Simulation summary

r²SCAN+rVV10 predicts that RhF4 (P21/c) (remark: may be too low, without LO-TO splitting) has a phonon cutoff frequency of 716 cm⁻¹. optB86b-vdW gives Be2SiO4 (R-3) a polycrystalline shear modulus G of 95.1 GPa, a Young's modulus (isotropic average) of 242 GPa, a ν_iso of 0.275, an elastic stiffness coefficient c11 of 311 GPa, an elastic stiffness coefficient c12 of 136 GPa and an elastic stiffness coefficient c13 of 86.9 GPa. Measurements on it find a shear modulus of 98.9 GPa (isotropic average of measured elastic constants), a C11 of 341.9 GPa (phenacite, single crystal, 298 K), a C12 of 148 GPa (phenacite, single crystal, 298 K) and a C13 of 136 GPa. r2SCAN gives Ba3Te4O11 (P-1) an average phonon frequency of the Ba atoms of 99 cm⁻¹, an average phonon frequency of the Te atoms of 176 cm⁻¹ and an average phonon frequency of the O atoms of 381 cm⁻¹. r2SCAN predicts that TaWC (P3m1) (remark: metallic, and in good metals electrons carry most of the heat) has a Pugh's ratio B/G of 1.74, a speed of longitudinal sound waves of 5.77 km s⁻¹, a shear-wave speed cs of 3.29 km s⁻¹, a Debye sound velocity vD of 3.66 km s⁻¹, a TD of 462 K and a minimum lattice thermal conductivity κ_min of 1.2 W/m-K. HSE06 predicts that La2FeSnO6(11-20) (R-3) (8.7 Å thick film) (remark: not the ground state) has a highest spin moment of any atom of 4.154 μ_B. r²SCAN with HSE06 band edges predicts that a substitutional nitrogen impurity at the oxygen site in Na4GeO4 (P-1) (Wyckoff position 2i (0.35, 0.85, 0.93)) has a ZPL (h⁺ capture at q = -1) of 3.17 eV, a reorganization energy for hole capture by the q = -1 defect of 1.03 eV, an average phonon energy for hole capture in charge state -1 of 57 meV, a lower bound on the Huang–Rhys factor S for hole capture in charge state -1 of 18.1, a classical barrier for nonradiative hole capture in charge state -1 of 1.12 eV and an emission maximum assuming radiative hole capture by a center of charge -1 of 2.15 eV. r2SCAN gives ScZrRu2 (Fm-3m) a r2SCAN electron-phonon resistivity at 300 K in the lowest-resistivity direction, including any SOC correction of 4.33 μΩ·cm. r²SCAN+rVV10 gives TiTe4(100) (P4/mcc) (outermost layer Te, subsurface Te and Ti) a change in distance of the outermost Te atoms from the slab midplane on relaxation of -0.22 Å. r²SCAN+rVV10 gives AuSb3Se3 (P21/m) a plasma energy of 5.05 eV, a vF,rms of 9.01 ×10⁵ m/s, a ρ0 × λ of 18.6 ×10⁻¹⁶ Ω m², a minimum plasma energy ħω_p of 4.17 eV, a largest principal value of ωp of 5.45 eV and a product of resistivity and electron mean free path along the most favourable axis of 16.1 ×10⁻¹⁶ Ω m². r2SCAN predicts that Al(001) contact on Ge(001) with interfacial Ge replaced by N (1.55 × 10¹⁴ atoms per square centimeter) (remark: another sort of site lies lower; an idealized interface; this method failed its lab check) has an E(Ge site, interior of Ge) − E(main interface site) of 2.79 eV, an energy at the substitutional site in the sixth Ge atomic layer relative to the main interface site of 2.71 eV, an E(Ge site, 3rd atomic layer of Ge) − E(main interface site) of 2.29 eV, an energy on the substitutional site in the first atomic layer of Ge relative to the main interface site of 0.00 eV, an interstitial site energy at the interface, referenced to the main interface site of -0.82 eV and an E(interstitial in Al interior) − E(main interface site) of -0.61 eV. r2SCAN gives ScB4 (P4/mbm) a modulus of rigidity of 105 GPa, a Young's modulus of 265 GPa, a Poisson's ratio (μ) of 0.26, a density of 3.12 g/cm^3, a bulk modulus B of 182 GPa and a universal anisotropy of 2.1. r²SCAN+rVV10 predicts that C13H18BF4NO2 (P21) has an electron DOS effective mass of 4.4 m_e, a conduction-band effective DOS at 300 K of 2.3e+20 cm⁻³, an energy separation between the two lowest conduction bands of 0.00 eV, a hole mass of 10 m_e, a mh* (DOS) of 7.9 m_e and an effective density of states for holes at T = 300 K of 5.6e+20 cm⁻³. r2SCAN predicts that SrIr (Cmcm) has an interband ε2 at 3 eV of 12 and an interband ε2 at 5 eV of 6.0. r2SCAN gives CaY2S4 (Pnma) (at 600 K) a median phonon mean free path for heat conduction of 13 nm, a κ-weighted median phonon speed of 2.8 km s⁻¹ and a median τph (heat carriers) of 4.0 ps. PBEsol on HSE06 bands + SOC predicts that ordered Mg0.5Zn0.5SiN2 (I-4) has an isotropic average of the electron mobility at T = 300 K of 350.0 cm²/Vs, an ab-plane electron mobility μe at T = 300 K of 373.3 cm²/Vs, an electron mobility (∥ c, 300 K) of 303.4 cm²/Vs, a μh (300 K, directional average) of 28.30 cm²/Vs, a μh in the basal plane at 300 K of 29.34 cm²/Vs and an out-of-plane (c-axis) hole mobility at 300 K of 26.22 cm²/Vs. HSE06+D3 gives C4Br4S3 (P-1) a computed smallest direct gap of 2.781 eV. r²SCAN+U gives MnTiTaO6 (P42nm) a minimum titanium–oxygen bond distance d_min of 1.91 Å, a minimum tantalum–oxygen bond distance d_min of 1.95 Å and a minimum manganese–oxygen bond distance d_min of 1.96 Å. r2SCAN predicts that LiAlCl4 (P21/c) (remark: without LO-TO splitting) has a highest optical phonon frequency at Γ of 546 cm⁻¹. Experimentally, LiAlCl4 (orthorhombic oP12, defect wurtz-stannite type, Pmn21) has a highest zone-centre phonon of 523 cm⁻¹ (powder, FT-Raman). r²SCAN + SOC predicts that electrons in BaAgInF6 (P312) has a thermopower at 900 K for a doping level of 1e+18 cm⁻³ of -569 μV/K, a thermopower at 900 K for a doping level of 1e+19 cm⁻³ of -371 μV/K and a thermopower at 900 K for a doping level of 1e+20 cm⁻³ of -184 μV/K. r2SCAN gives Ba2B2O5 (P21/c) an energy offset between the first and second valence bands of 0.00 eV. r2SCAN predicts that GdScSi (I4/mmm) has a minimum scandium–silicon bond distance d_min of 2.87 Å and a minimum gadolinium–silicon bond distance d_min of 3.08 Å. r2SCAN predicts that Ta2CoAgCu4 (P21/m) (superlattice, 2/2 stacking) has a mean interatomic distance between cobalt and its 12 nearest neighbouring atoms of 2.613 Å and a mean interatomic distance between silver and its 12 nearest neighbouring atoms of 2.750 Å. r2SCAN predicts that SrAlOsO5 (C2/c) has a minimum aluminum–oxygen bond distance d_min of 1.77 Å, a minimum osmium–oxygen bond distance d_min of 1.89 Å and a minimum strontium–oxygen bond distance d_min of 2.51 Å. optPBE-vdW predicts that Sb6O8S (R-3) has a computed band gap of 1.94 eV.